Calculated properties

Q: What does r²SCAN+rVV10 give for the random-alloy phase of In₂Se₂.₇₇₈O₀.₂₂₂ in P6₁?
A: The atomic volume is 28 Å³/atom.

Task: estimate the MACE-MPA-0 (machine-learned potential) result for trigonal H₂SeSr₂ in P3̄m1.
Answer: atomic volume 23 Å³/atom

Task: estimate the HSE06 result for Be2Si3CN4 in C2.
Answer: atomic volume 9 Å³/atom

In experiments on Nb2P (Pmma), the volume is 15.89 Å³/atom (diffraction).
Task: estimate the r²SCAN result for Nb2P in Pnma.
Answer: atomic volume 16 Å³/atom

Q: What does rMS-RPBEl give for cubic H₃Ni in Pm3̄m?
A: The atomic volume is 5 Å³/atom.

Task: estimate the r²SCAN+rVV10 result for monoclinic AlBa₂NdO₅ in P2₁.
Answer: atomic volume 16 Å³/atom

Task: estimate the r²SCAN+rVV10 result for the random-alloy phase of Mg₀.₃₇₈Zn₀.₆₂₂Se in F4̄3m.
Answer: atomic volume 24 Å³/atom

Q: What does r²SCAN give for tetragonal NiRu₅V₄ in P4/mmm?
A: The atomic volume is 13 Å³/atom.

Q: What does r²SCAN+rVV10 give for Sc(AsF6)F2 in P-1?
A: The atomic volume is 13 Å³/atom.

Q: What does PET-MAD-S 1.6 (machine-learned potential) give for hexagonal LaRh₂Zn₃ in P6/mmm (+1% uniaxial strain along [1-100])?
A: The atomic volume is 17 Å³/atom.

Q: What does r²SCAN give for tetragonal Cu₂GaSe₄Sr in I4̄2m?
A: The atomic volume is 23 Å³/atom.

Q: What does r²SCAN give for monoclinic Ge₅Se₅SnTe in P2/m (at 3 GPa)?
A: The atomic volume is 23 Å³/atom.

Task: estimate the r²SCAN result for In2TeO6 in P42/mnm.
Answer: atomic volume 12 Å³/atom

Task: estimate the r²SCAN result for Ni2SiP in Pnma.
Answer: atomic volume 12 Å³/atom

Q: What does r²SCAN+rVV10 give for Ba2Ag in I4/mmm?
A: The atomic volume is 43 Å³/atom.

Q: What does r²SCAN+rVV10 give for monoclinic C₈H₁₀Ag₂N₆O₄S in C2/c?
A: The atomic volume is 10 Å³/atom.